First-principles data

PBEsol gives CdAs₂O₆ in P3̄1m (at 6 GPa) a volume of 10.8 Å³/atom. When CdAs2O6 (P-31m) at ambient pressure is measured, the volume is 10.91 Å³/atom (293 K, diffraction).
r2SCAN gives α-Sn in Fd-3m (+1.5% biaxial strain in the (001) plane) a volume of 36.0 Å³/atom. Experiment gives unstrained Sn (Fd-3m) a volume of 34.19 Å³/atom (diffraction).
r2SCAN+rVV10 predicts that CsBr2F in P4/mmm has a calculated band gap of 2.10 eV.
PBEsol gives InAl₂P₃ in I4̄m2 a lowest optical phonon at the zone centre (negative if imaginary) of 84.54 cm⁻¹, a mean lattice thermal conductivity at 300 K of 28.49 W/(m K), a lattice thermal conductivity across the c axis at 300 K of 33.45 W/(m K) and a mean lattice thermal conductivity at 300 K with a single isotope of each element of 28.55 W/(m K).
HSE06 gives BaO₂ in P6₃/mmc a calculated least direct gap of 4.62 eV.
r2SCAN predicts that NaCON in R-3c has a density of 2.53 g/cm³, an energy above competing phases of -57 meV/atom and a cohesive energy of 5.20 eV/atom.
r2SCAN+rVV10 predicts that Ra3B2Se6 in R-3c has a density of 5.62 g/cm³, an energy above competing phases of 42 meV/atom and a cohesive energy of 4.43 eV/atom.
PBEsol+D3(BJ) predicts that MgCdTe₂ in P3m1 has a volume of 32.4 Å³/atom.
r2SCAN+U gives CrVO₃ in R3c a calculated least direct gap of 1.56 eV.
GFN1-xTB (tight binding) predicts that GeSiC₂ in R3m (+0.8% biaxial strain in the (0001) plane) has a calculated smallest direct gap of 1.967 eV.
LDA predicts that fluorite-type LaH₂ in Fm3̄m has a density of states within about 0.2 eV of the Fermi level of 0.323 states/eV per atom and a mean Fermi velocity of 5.013 10⁵ m/s.
r2SCAN+rVV10 gives TaAlRu₂ in P4/mmm a volume of 14.5 Å³/atom.
r2SCAN predicts that LiAlF4 in Cccm has an electronic permittivity of 1.77, a lowest optical vibration at Γ of -42 cm⁻¹ and a highest vibration at Γ, with the longitudinal shift of 774 cm⁻¹.
r2SCAN gives In2O3 in Pbcn a static dielectric constant of 13.5.
PBEsol gives W₃Ni in Pm3̄m a lowest optical phonon at the zone centre (negative if imaginary) of 152.5 cm⁻¹, an electron-phonon coupling constant λ of 0.598 and an electrons' mean free path at 300 K of 4.941 nm.
PBE predicts that rock-salt RbH in Fm-3m has a volume of 27.7 Å³/atom. Experiment gives it a volume of 27.50 Å³/atom (diffraction).
optB88-vdW predicts that TaV in Pm3̄m has a density of states within about 0.4 eV of the Fermi level of 1.534 states/eV per atom.
optB88-vdW predicts that WSeTe in P6₃mc has an electron effective mass of 0.54 m_e.
PBEsol predicts that CsCl-type RuSi (+0.75% uniaxial strain along [110]) has a lowest optical phonon at the zone centre (negative if imaginary) of 218.7 cm⁻¹.
PBEsol, harmonic gives MgNi₂H₅ in Cmmm a lowest optical phonon at Γ (negative if imaginary) by PBEsol of 142 cm⁻¹, a highest phonon at Γ without the LO shift by PBEsol of 1871 cm⁻¹, a lowest phonon among the waves that double the cell (negative if imaginary) by PBEsol of 83 cm⁻¹, a most imaginary phonon (negative, or 0 if there is none) by PBEsol of 0 cm⁻¹, a top of the phonon spectrum by PBEsol of 1907 cm⁻¹ and a mean phonon frequency by PBEsol of 682 cm⁻¹.
r2SCAN predicts that the (0001) face of LaPdGe in P6₃/mmc has a work function of 1.82 eV.
RPBE predicts that LiSr2FeN2 in P42/mnm (compare: mixture) has a volume in RPBE of 18.99 Å³ per atom, a formation energy in RPBE of -0.390 eV per atom and a largest moment on an atom in RPBE of 2.31 μB.
r2SCAN+rVV10 predicts that RbThSe₄ in Cmmm has a calculated band gap of 0.00 eV.
PBEsol gives C40 CrSi2 in P6222 a volume of 11.6 Å³/atom. Measurements on it find a volume of 12.02 Å³/atom (diffraction).
PBEsol predicts that TiMo in Pm-3m has a density of 7.818 g/cm³, a mean distance to the nearest neighbour of 2.707 Å, a lattice constant a of 3.126 Å and a mean distance from the Ti site to its 8 nearest neighbours of 2.707 Å.
r2SCAN predicts that YScSe₂ in R3m has a share of sunlight that a flat surface absorbs of 50 %, a plasmonic quality −ε1/ε2 at 633 nm of 0.72, a reflectance at 633 nm of 51 % and a share of daylight that a film 10 nm thick passes of 68 %.
r2SCAN gives Ba₅O₄(O₂) in Cm a volume of 20.2 Å³/atom.
PBEsol predicts that the (110) face of RuFe₂Ni in P4/mmm (4.2 Å film) (remark: doubtful: the cells may differ in a second way, such as a distortion that only some of them made, so their differences needn't come from the stated change) has a mean distance to the nearest neighbour of 2.428 Å, a distance between the film's outermost nuclei of 2.429 Å and a shortest distance between two atoms of 2.416 Å.
r2SCAN gives KFeSe₂ in C2/c a calculated widest gap near the Fermi level of 1.093 eV and a calculated gap between filled and empty levels of 1.093 eV.
PET-OMAD-S (machine-learned potential) predicts that baddeleyite TiO₂ (remark: without LO-TO splitting) has a highest zone-center phonon of 773 cm-1. When TiO2 (rutile, P42/mnm) is measured, the highest zone-centre phonon is 826 cm⁻¹ (single crystal, B2g mode).
PBEsol gives zinc-blende SiGe in F-43m (-0.5% biaxial strain in the (001) plane) a density of 3.964 g/cm³, a mean distance to the nearest neighbour of 2.393 Å, a shortest distance from Ge to its first shell of neighbours of 2.393 Å, a longest distance from Ge to its first shell of neighbours of 2.393 Å and a strain normal to the (001) plane of 0.379 %.
an independent-particle absorption spectrum (r2SCAN+rVV10, shifted to HSE06's gap) gives Hg₂SnSe₄ in I4̄ a birefringence at 589 nm of 0.002, a refractive index at 589 nm of 3.33 and a calculated height of the onset of absorption above the band gap of 0.05 eV.